With r²SCAN, we obtain for Sr2Pt2O7 (space group Fd-3m, No. 227) an energy of formation of -1.5 eV/atom.
With r²SCAN, we obtain for LaAgMgSe3 (space group C2/m, No. 12) an energy of formation of -1.5 eV/atom.
Calculations on Sr2Ag2CoO2Se2 (space group I4/mmm, No. 139) with HSE (remark: doubtful: it includes the strain energy of another functional's geometry) yield an energy of formation of -1.5 eV/atom.
With SCAN, we obtain for Pb2GeSiP4 (space group I-4, No. 82) (remark: doubtful: it includes the strain energy of another functional's geometry) an energy of formation of 0.1 eV/atom.
Calculations on MoPt2Se5Te (space group Cm) with optB88-vdW (remark: doubtful: it includes the strain energy of another functional's geometry) yield an energy of formation of -0.3 eV/atom.
Calculations on ZrNb2MoSi4 (space group R-3m) with GGA-PBEsol yield an energy of formation of -0.3 eV/atom.
With r²SCAN, we obtain for Sc3ZrSn2 (space group Cmmm) an energy of formation of -0.6 eV/atom.
Calculations on RhCuIn2 (space group P4/mmm, No. 123) with r²SCAN yield an energy of formation of -0.2 eV/atom.
With DFT-LDA, we obtain for molybdenum tribromide (space group Pmmn, No. 59) an energy of formation of -0.5 eV/atom. When MoBr3 (phase not stated) is measured, the formation enthalpy is -0.7351 eV/atom (298.15 K, equilibrium measurements).
Calculations on PuHICl (space group R3m, No. 160) with r2SCAN+rVV10 yield an energy of formation of -1.5 eV/atom.
Calculations on NbV2Si6 (space group C222, No. 21) with PET-MAD-S 1.6 (machine-learned potential) yield an energy of formation of -0.5 eV/atom.
With r²SCAN, we obtain for Pd2Ag5 (space group C2/m, No. 12) an energy of formation of -0.1 eV/atom.
Calculations on C30H48O (space group P1, No. 1) with r2SCAN+rVV10 yield an energy of formation of -0.1 eV/atom.
With r²SCAN, we obtain for Ga2Al3N3P2 (space group R3m, No. 160) an energy of formation of -0.7 eV/atom.
With r2SCANh, we obtain for magnesium zirconate (space group R-3, No. 148) an energy of formation of -3.4 eV/atom.
Calculations on Nb5Mn3 (space group P4/mmm, No. 123) with r²SCAN yield an energy of formation of 0.1 eV/atom.
Calculations on Ag3VTe4 (space group P-43m) with PET-OMAD-S (machine-learned potential) yield an energy of formation of -0.1 eV/atom.
Calculations on Li3MgGeP3 (space group Cc, No. 9) with r²SCAN yield an energy of formation of -0.6 eV/atom.
With r²SCAN, we obtain for Li3Ag2Ge3 (space group Pn-3m) an energy of formation of -0.1 eV/atom.
With r²SCAN, we obtain for LaPt3As (space group I4mm, No. 107) an energy of formation of -1.0 eV/atom.
With PET-MAD (a learned potential that was trained on r2SCAN), at its own relaxed structure and not DFT's, we obtain for AlB2-type thorium disilicide an energy of formation of -0.6 eV/atom. As measured, it has a formation enthalpy of -174.1 kJ/mol (hexagonal, 298 K).
Calculations on Ra(OH)At·4H2O (space group P-1, No. 2) with r2SCAN+rVV10 yield an energy of formation of -1.3 eV/atom.
Calculations on wurtz-kesterite Li2ZnSnSe4 with revPBE yield an energy of formation of -0.8 eV/atom.
With r2SCAN+rVV10, we obtain for a random alloy of Pb0.933Hg0.067Te (space group Fm-3m) an energy of formation of -0.5 eV/atom.
Calculations on CaIr2In7 (space group I4/mmm, No. 139) with r²SCAN yield an energy of formation of -0.4 eV/atom.
Calculations on La2CoGe (space group P21/m, No. 11) with r²SCAN yield an energy of formation of -0.4 eV/atom.
With r²SCAN, we obtain for CoZn3 (space group R3, No. 146) an energy of formation of 0.0 eV/atom.
Calculations on potassium azide (space group P4/mmm, No. 123) with SevenNet-l3i5+D3(BJ) (machine-learned potential) yield an energy of formation of -0.3 eV/atom. Experiment gives KN3 (I4/mcm) a formation enthalpy of 1.381 kJ/mol (thermochemical measurement).
Calculations on Rb2MgFeH6 (space group P-3m1, No. 164) with PET-OMat-S (machine-learned potential) yield an energy of formation of -0.2 eV/atom.
With HSE, we obtain for Li2PbGeCl6 (space group R3, No. 146) an energy of formation of -1.4 eV/atom.
Calculations on L10 VRh with RPA@PBEsol (remark: doubtful: it includes the strain energy of another functional's geometry) yield an energy of formation of -0.4 eV/atom.
Calculations on KRhSe2 (space group R3m, No. 160) with PET-OMAD-S (machine-learned potential) yield an energy of formation of -0.7 eV/atom.